Laboratory data

Pr (P63/mmc, 4 atoms per cell, diffraction) | measured | conventional cell volume 138.2 Å³, or 34.56 Å³ per atom
NiS (B8_1 (NiAs type), P63/mmc, 4 atoms per cell) | measured | conventional cell volume 54.73 Å³, or 13.68 Å³ per atom